composition	unit-cell volume (experimental)
Mn3Co2O8 (Pmn21, Z = 2, diffraction)	264.2 Å³, or 10.16 Å³ per atom
C4H9N7 (P21/m, Z = 2, 273 K, diffraction)	376.6 Å³, or 9.42 Å³ per atom
Y2O3 (Ia-3, Z = 16)	1191 Å³, or 14.89 Å³ per atom
Tb2O3 (Ia-3, Z = 16, diffraction)	1228 Å³, or 15.36 Å³ per atom
TbAl2Si2 (P-3m1, 5 atoms per cell, powder, X-ray diffraction)	100 Å³, or 20.00 Å³ per atom
Mn3Fe2Si3 (hexagonal Mn5Si3-type, P63/mcm, Z = 2, single crystal, 300 K, synchrotron single-crystal X-ray diffraction)	193.4 Å³, or 12.09 Å³ per atom
C7H6CuN5 (P21, Z = 2, 298 K, diffraction)	405.2 Å³, or 10.66 Å³ per atom
Na5CoSO2 (P4/mmm, 9 atoms per cell, diffraction)	170.3 Å³, or 18.92 Å³ per atom
InMnO3 (hexagonal manganite, P63cm, 30 atoms per cell, single crystal, 296 K, single-crystal X-ray diffraction)	345 Å³, or 11.50 Å³ per atom
NiMn2O4 (cubic spinel, Fd-3m, Z = 8, 298 K)	590.6 Å³, or 10.55 Å³ per atom
Al3P3H10C7NO12F (P-1, Z = 2, 150 K, diffraction)	772.3 Å³, or 10.44 Å³ per atom
NaSi2N3 (Cmc21, Z = 4, 293 K, powder X-ray diffraction)	254.1 Å³, or 10.59 Å³ per atom
Nb3FeS6 (P6322, 20 atoms per cell, single crystal, single-crystal X-ray diffraction)	350.4 Å³, or 17.52 Å³ per atom
AlC2H6TeCl3 (Pbcm, 52 atoms per cell, 100 K, diffraction)	861.4 Å³, or 16.57 Å³ per atom
Rb2Mg2W3O12 (P213, 76 atoms per cell, 296 K, diffraction)	1248 Å³, or 16.42 Å³ per atom
Nb3Os (Pm-3n, 8 atoms per cell, diffraction)	135.4 Å³, or 16.93 Å³ per atom